Simulation summary

B1 LiH; GGA-PBEsol; unit-cell parameter a: 3.975 Å; mass per unit volume: 0.841 g cm⁻³; mean NN distance: 1.987 Å; average bond length from H to its 6 closest atoms: 1.987 Å [experiment: a = 4.085 Å (rock salt, X-ray diffraction), density = 0.78 g/cm³ (relative density)]
monteponite (CdO), 2 GPa; GGA-PBEsol; unit-cell parameter a: 4.686 Å; mass per unit volume: 8.287 g cm⁻³; mean NN distance: 2.343 Å; shortest Cd–neighbor distance in the first coordination shell: 2.343 Å; maximum first-shell bond length around cadmium: 2.343 Å; volume change: -1.307 % [experiment: CdO (cubic, Fm-3m) at ambient pressure: a = 4.695 Å, density = 8150 kg/m³, or 8.15 g/cm³ (298 K)]
Zn5S3Se2 [R3m], Ga substituting for Zn (site 2 of 5), 6.67% Ga; GGA-PBEsol; unit-cell parameter a: 3.884 Å; unit-cell parameter c: 47.64 Å; mean dopant-site bond length (CN = 4): 2.499 Å; change in average atomic volume: 1.382 %
Si<sub>15</sub>P [F-43m]; GGA-PBEsol; unit-cell parameter a: 10.82 Å
Y2ScInN4 [R-3m]; GGA-PBEsol; unit-cell parameter a: 3.354 Å; unit-cell parameter c: 32.17 Å; mass per unit volume: 6.255 g cm⁻³; mean NN distance: 2.339 Å
PtSSe, free-standing 2D crystal, bilayer, parallel stacking, Se over Pt; PBE+D3(BJ); unit-cell parameter a: 3.620 Å; mean NN distance: 2.442 Å; thickness t measured between outermost atomic centres: 8.040 Å; center-to-center interlayer distance: 5.469 Å
TiNb<sub>4</sub>C<sub>2</sub>N<sub>3</sub> [R-3m], 7.5 GPa; GGA-PBE; unit-cell parameter a: 3.093 Å; unit-cell parameter c: 38.08 Å; mass per unit volume: 7.665 g cm⁻³; mean NN distance: 2.182 Å; shortest N–neighbor distance in the first coordination shell: 2.188 Å; maximum first-shell bond length around nitrogen: 2.225 Å
perovskite KMgF<sub>3</sub>; GGA-PBEsol; unit-cell parameter a: 3.984 Å; mass per unit volume: 3.160 g cm⁻³; mean NN distance: 2.157 Å; average bond length from Mg to its 6 closest atoms: 1.992 Å [experiment: a = 4.01 Å (perovskite, cubic perovskite cell), density = 3.151 g/cm³ (perovskite, single crystal, 298 K, bulk density)]
Lu [P63/mmc]; GGA-PBEsol; unit-cell parameter a: 3.447 Å; unit-cell parameter c: 5.345 Å; mass per unit volume: 10.56 g cm⁻³; mean NN distance: 3.332 Å [experiment: a = 3.5, c = 5.55 Å (cph), density = 9.74 g/cm³ (hcp, 298 K)]
MoRuAl4 [Cmmm], Pb substituting for Al (next to 9 Al, 2 Mo and 3 Ru), 1 in 24; GGA-PBE; unit-cell parameter a: 4.585 Å; lattice parameter b: 8.585 Å; unit-cell parameter c: 4.590 Å; mean dopant-site bond length (CN = 14): 2.967 Å; change in average atomic volume: 2.109 %
MoPt [Pmma]; GGA-PBEsol; unit-cell parameter a: 4.454 Å; lattice parameter b: 2.719 Å; unit-cell parameter c: 4.913 Å; mass per unit volume: 16.24 g cm⁻³; mean NN distance: 2.719 Å; shortest Pt–neighbor distance in the first coordination shell: 2.719 Å [experiment: a = 4.475, b = 2.729, c = 4.914 Å (on the paper's own axes); MoPt (phase not stated): density = 15.7 g/cm³ (approximate)]
ordered NiGe<sub>0.5</sub>Si<sub>0.5</sub> [Pmc2<sub>1</sub>]; GGA-PBEsol; unit-cell parameter a: 3.428 Å; lattice parameter b: 5.630 Å; unit-cell parameter c: 5.183 Å; mass per unit volume: 7.241 g cm⁻³; mean NN distance: 2.293 Å
Ga3AlAs4 [P-4m2]; GGA-PBEsol; unit-cell parameter a: 4.012 Å; unit-cell parameter c: 11.30 Å; mass per unit volume: 4.890 g cm⁻³; mean NN distance: 2.453 Å
InBiPBr, free-standing 2D crystal, double layer, interlayer rotation 180°, Bi at the P top site; PBE+D3(BJ); unit-cell parameter a: 3.988 Å; mean NN distance: 2.836 Å; thickness t measured between outermost atomic centres: 13.08 Å; center-to-center interlayer distance: 8.001 Å
bcc Ta; GGA-PBEsol; unit-cell parameter a: 3.281 Å; mass per unit volume: 17.01 g cm⁻³; mean NN distance: 2.842 Å; shortest Ta–neighbor distance in the first coordination shell: 2.842 Å; maximum first-shell bond length around tantalum: 2.842 Å [experiment: a = 3.303 Å (body-centered cubic, 293 K), density = 16.6 g/cm³ (bulk)]
YNiSb [F-43m], 1.5 GPa; GGA-PBEsol; unit-cell parameter a: 6.241 Å; mass per unit volume: 7.359 g cm⁻³; mean NN distance: 2.702 Å; shortest Y–neighbor distance in the first coordination shell: 2.702 Å; maximum first-shell bond length around yttrium: 2.702 Å; volume change: -1.400 % [experiment: YNiSb (F-43m) at ambient pressure: a = 6.312 Å (diffraction)]
Li2CaGeO4 [I-42m], +4.5% biaxial strain in the (001) plane; GGA-PBEsol; unit-cell parameter a: 5.350 Å; unit-cell parameter c: 6.241 Å; mass per unit volume: 3.543 g cm⁻³; mean NN distance: 1.933 Å; shortest O–neighbor distance in the first coordination shell: 1.782 Å; maximum first-shell bond length around oxygen: 2.016 Å [experiment: unstrained Li2CaGeO4 (I-42m): a = 5.141, c = 6.595 Å]
B11 TiCu, under biaxial strain of -1.2% in the (110) plane; GGA-PBEsol; unit-cell parameter a: 3.073 Å; unit-cell parameter c: 5.765 Å; mass per unit volume: 6.798 g cm⁻³; mean NN distance: 2.535 Å; shortest Ti–neighbor distance in the first coordination shell: 2.572 Å; maximum first-shell bond length around titanium: 3.084 Å [experiment: unstrained TiCu (amorphous): density = 6.25 g/cm³; unstrained TiCu (B11, P4/nmm): a = 3.108 Å]
Ba<sub>2</sub>NH [R-3m], under biaxial strain of -0.5% in the (0001) plane; GGA-PBEsol; unit-cell parameter a: 3.948 Å; unit-cell parameter c: 20.52 Å; mass per unit volume: 5.212 g cm⁻³; mean NN distance: 2.792 Å; shortest N–neighbor distance in the first coordination shell: 2.731 Å; maximum first-shell bond length around nitrogen: 2.731 Å [experiment: unstrained Ba2NH (R-3m): a = 4.026, c = 20.493 Å (293 K, diffraction)]
Nb<sub>2</sub>CAs MAX phase; GGA-PBEsol; unit-cell parameter a: 3.301 Å; unit-cell parameter c: 11.89 Å; mass per unit volume: 8.071 g cm⁻³; mean NN distance: 2.323 Å [experiment: a = 3.322, c = 11.911 Å (293 K, powder XRD), density = 8.05 g/cm³]
Ba<sub>2</sub>LaAg<sub>3</sub>O<sub>6</sub> [P4/mmm], under biaxial strain of +4.5% in the (110) plane; GGA-PBEsol; unit-cell parameter a: 4.116 Å; unit-cell parameter c: 12.90 Å; mass per unit volume: 6.349 g cm⁻³; mean NN distance: 2.235 Å; shortest Ba–neighbor distance in the first coordination shell: 2.849 Å; maximum first-shell bond length around barium: 3.090 Å
cubic TiC; GGA-PBEsol; unit-cell parameter a: 4.293 Å; mass per unit volume: 5.027 g cm⁻³; mean NN distance: 2.147 Å [experiment: a = 4.329 Å (NaCl (B1) type, stoichiometric composition), density = 4.94 g/cm³ (theoretical density)]
YAlN<sub>2</sub> [P3m1], under biaxial strain of +1.5% in the (0001) plane; GGA-PBEsol; unit-cell parameter a: 3.514 Å; unit-cell parameter c: 5.338 Å; mass per unit volume: 4.186 g cm⁻³; mean NN distance: 1.984 Å; shortest Al–neighbor distance in the first coordination shell: 1.856 Å; maximum first-shell bond length around aluminum: 2.078 Å
ordered Sn<sub>0.5</sub>Si<sub>0.5</sub>O<sub>2</sub> [Cmmm]; GGA-PBEsol; unit-cell parameter a: 6.271 Å; lattice parameter b: 6.433 Å; unit-cell parameter c: 2.955 Å; mass per unit volume: 5.873 g cm⁻³; mean NN distance: 1.836 Å
TiNbMoRu [F-43m]; GGA-PBEsol; unit-cell parameter a: 6.246 Å; mass per unit volume: 9.206 g cm⁻³; mean NN distance: 2.705 Å
AlCu [P-6m2]; GGA-PBEsol; unit-cell parameter a: 2.753 Å; unit-cell parameter c: 4.030 Å; mass per unit volume: 5.682 g cm⁻³; mean NN distance: 2.566 Å [experiment: AlCu (η, C2/m): density = 5.31 g/cm³]
Sr [Fm-3m]; r2SCAN meta-GGA; unit-cell parameter a: 6.102 Å; mass per unit volume: 2.561 g cm⁻³; mean NN distance: 4.315 Å; average bond length from Sr to its 12 closest atoms: 4.315 Å [experiment: a = 6.087 Å (fcc, 298 K), density = 2.6 g/cm³ (α (fcc))]
rock-salt ScSb [Fm-3m]; GGA-PBEsol; unit-cell parameter a: 5.809 Å; mass per unit volume: 5.650 g cm⁻³; mean NN distance: 2.904 Å [experiment: a = 5.859 Å (NaCl type)]
Mg2CdHgTe4 [Cm]; GGA-PBE; unit-cell parameter a: 15.42 Å; lattice parameter b: 4.662 Å; unit-cell parameter c: 8.021 Å; mass per unit volume: 5.103 g cm⁻³; mean NN distance: 2.830 Å; lattice angle β of the conventional cell: 100.2 deg
rhombohedral GeTe; r2SCAN meta-GGA; unit-cell parameter a: 4.187 Å; unit-cell parameter c: 11.03 Å; mass per unit volume: 5.957 g cm⁻³; mean NN distance: 2.814 Å; shortest Ge–neighbor distance in the first coordination shell: 2.814 Å; maximum first-shell bond length around germanium: 3.293 Å [experiment: a = 4.156, c = 10.663 Å (rhombohedral, hexagonal axes), density = 6.29 g/cm³ (rhombohedral, low-temperature, x-ray density)]
Ge<sub>4</sub>Si<sub>3</sub>C [Pm]; GGA-PBE; unit-cell parameter a: 6.556 Å; lattice parameter b: 3.759 Å; unit-cell parameter c: 6.584 Å; mass per unit volume: 4.192 g cm⁻³; mean NN distance: 2.207 Å; lattice angle β of the conventional cell: 109.2 deg
zinc-blende GaSb [F-43m]; GGA-PBE; unit-cell parameter a: 6.211 Å [experiment: a = 6.09 Å (single crystal, 300 K)]